Computed values

Tl5Te3 in I4/mcm, No. 140; r2SCAN+rVV10; energy above the hull (EAH): 0.0 meV atom⁻¹; cohesive energy of the solid: 2.75 eV atom⁻¹; N(EF): 0.31 per eV per atom; γ_bare: 5.76 mJ/(mol K²); mass per unit volume: 9.20 g/cc; heat of formation with spin-orbit effects included: -0.282 eV atom⁻¹; vs experiment: density = 9.29 g/cm³ (Cr5B3 type, X-ray density, X-ray diffraction), formation enthalpy = -173 kJ/mol, or -0.224 eV/atom (experimental value quoted from earlier work)
Hf3CuAl3Si2 in P-62m; r2SCAN; energy above the hull (EAH): 42 meV atom⁻¹; cohesive energy of the solid: 5.36 eV atom⁻¹; N(EF): 0.20 per eV per atom; γ_bare: 4.14 mJ/(mol K²); mass per unit volume: 8.44 g/cc; heat of formation with spin-orbit effects included: -0.574 eV atom⁻¹
Y2Ni3IrGe4 in P-4m2; r2SCAN; energy above the hull (EAH): 15 meV atom⁻¹; cohesive energy of the solid: 5.23 eV atom⁻¹; N(EF): 0.43 per eV per atom; γ_bare: 10.2 mJ/(mol K²); mass per unit volume: 8.61 g/cc; heat of formation with spin-orbit effects included: -0.748 eV atom⁻¹
cubic Laves phase Pt2Yb; r2SCAN; energy above the hull (EAH): 0.0 meV atom⁻¹; cohesive energy of the solid: 5.59 eV atom⁻¹; N(EF): 1.18 per eV per atom; γ_bare: 8.34 mJ/(mol K²); mass per unit volume: 16.93 g/cc; heat of formation with spin-orbit effects included: -1.127 eV atom⁻¹
Ta2Mn2Mg2O9 in P-3c1, No. 165; r2SCAN+U; lattice vibrational entropy at 50 K: 15 J/(mol K); lattice vibrational entropy at 100 K: 61 J/(mol K); lattice vibrational entropy at 200 K: 177 J/(mol K); lattice vibrational entropy at 298 K: 280 J/(mol K); lattice vibrational entropy at 600 K: 506 J/(mol K); lattice vibrational entropy at 1000 K: 687 J/(mol K)
In5CoHf in P4/mmm, No. 123; PBEsol+DMFT; Sommerfeld coefficient γ: 9.541 mJ/(mol K²)
PtCu2Au in P4/mmm; r2SCAN; energy above the hull (EAH): 0.0 meV atom⁻¹; cohesive energy of the solid: 4.36 eV atom⁻¹; N(EF): 0.32 per eV per atom; γ_bare: 2.96 mJ/(mol K²); mass per unit volume: 15.44 g/cc; heat of formation with spin-orbit effects included: -0.130 eV atom⁻¹
MnTa in Pm-3m, No. 221; PBEsol+DMFT; Sommerfeld coefficient γ: 1.350 mJ/(mol K²)